Computed values

r2SCAN meta-GGA gives Ca2BiSb2 in Immm ((100)-plane biaxial strain: -2.4%) an average volume per atom of 30 Å3/atom. AFQMC predicts that K2Mg(CO3)2 in R-3m (geometry: r2SCAN) (remark: in a supercell of 11 atoms, carried to the infinite crystal by the RPA) has an average volume per atom of 12 Å3/atom. B3LYP predicts that MgAu2O4 in I41/a has an average volume per atom of 12 Å3/atom. r2SCAN meta-GGA gives YScS3 in Pnma an average volume per atom of 21 Å3/atom. GGA-PBEsol predicts that Fr3KBr2Cl2 in Cmmm has an average volume per atom of 43 Å3/atom. GGA-PBEsol gives AgAl3As2Te2 in P-4m2 (+1.6% biaxial strain in the (100) plane) an average volume per atom of 27 Å3/atom. r2SCAN+D3(BJ)-ATM gives Y3PtZn2 in P-3m1 an average volume per atom of 22 Å3/atom. r2SCAN meta-GGA predicts that MgPd2In3 in Cmcm has an average volume per atom of 21 Å3/atom. r2SCAN meta-GGA predicts that Y3FeAl3Si2 in P-62m has an average volume per atom of 19 Å3/atom. GGA-PBEsol predicts that MgAl2Se4 in Fd-3m has an average volume per atom of 22 Å3/atom. When Ag5SbS4 (Cmc21) is measured, the volume is 20.87 Å³/atom (diffraction). GGA-PBEsol predicts that Ag5SbS4 in C2/m has an average volume per atom of 19 Å3/atom. r2SCAN meta-GGA predicts that HfZr9Al2 in P4/mmm has an average volume per atom of 22 Å3/atom.